NbTiMo$_4$ [No. 65] by BEEF-vdW → average volume per atom 16.2 A^3/atom
CaAgAs [P63mc] by SevenNet-l3i5 (machine-learned potential) → average volume per atom 22.6 A^3/atom; vs expt.: CaAgAs (P-62m): volume 21.32 Å³/atom (diffraction)
ZrTiVN$_4$ [No. 36] by GFN1-xTB (tight binding) (remark: doubtful: it relaxed to a cell whose proportions differ from the given one's by over 8%) → average volume per atom 8.7 A^3/atom
CuPdTeO$_6$ [No. 15] by r2SCAN+U → average volume per atom 11.1 A^3/atom
Ni$_8$Pd$_3$As$_4$ [No. 225] by DFT (PBEsol) → average volume per atom 12.2 A^3/atom
ScPd$_7$Ge$_2$ [No. 139] by DFT (r2SCAN) → average volume per atom 16.1 A^3/atom
D03 Fe3Co [Fm-3m] by DFT (r2SCAN) → average volume per atom 11.4 A^3/atom
CsRbAu2O4 [Amm2], at 2 GPa by SevenNet-0 (machine-learned potential) → average volume per atom 22.4 A^3/atom
ZrSnSSe$_3$ [No. 8], +0.8% biaxial strain parallel to (100) by rev-vdW-DF2 → average volume per atom 25.9 A^3/atom
YTaSi$_2$ [No. 166] by DFT (r2SCAN) → average volume per atom 20.1 A^3/atom
LuAu$_2$CrS$_4$ [No. 15] by DFT (r2SCAN) → average volume per atom 22.1 A^3/atom
Pt2MoO4 [R-3m] by DFT (r2SCAN) → average volume per atom 13.1 A^3/atom
elpasolite Cs$_2$LiYBr$_6$ by PBE0 → average volume per atom 34.4 A^3/atom
CsLiSeO$_4$ [No. 159] by DFT (r2SCAN) → average volume per atom 17.9 A^3/atom
Zr$_4$Si$_2$CN [No. 164] by r2SCAN-L → average volume per atom 15.9 A^3/atom
PbRe2O8 [P-3] by DFT (r2SCAN) → average volume per atom 17.9 A^3/atom; vs expt.: PbRe2O8 (P31m): volume 15.33 Å³/atom (diffraction)
Ag$_3$SF [No. 12] by DFT (r2SCAN) → average volume per atom 17.3 A^3/atom
Pb$_3$ZrNb$_2$O$_9$ [No. 8] by DFT (r2SCAN) → average volume per atom 13.8 A^3/atom
Ba4Pd4Te3Se [Imm2] by SevenNet-0 (machine-learned potential) → average volume per atom 29.3 A^3/atom
Ca$_2$Pt$_4$GaGe$_3$ [No. 115] by DFT (r2SCAN) → average volume per atom 18.6 A^3/atom
K$_8$Na$_4$P$_2$BiSb [No. 44] by DFT (r2SCAN) → average volume per atom 34.3 A^3/atom
W$_2$RuN [No. 187] by r2SCAN+rVV10 → average volume per atom 12.4 A^3/atom
InSbO$_4$ [No. 141] by hybrid DFT (HSE06) → average volume per atom 13.5 A^3/atom
Mg5Zr7 [Cm] by DFT (r2SCAN) → average volume per atom 22.9 A^3/atom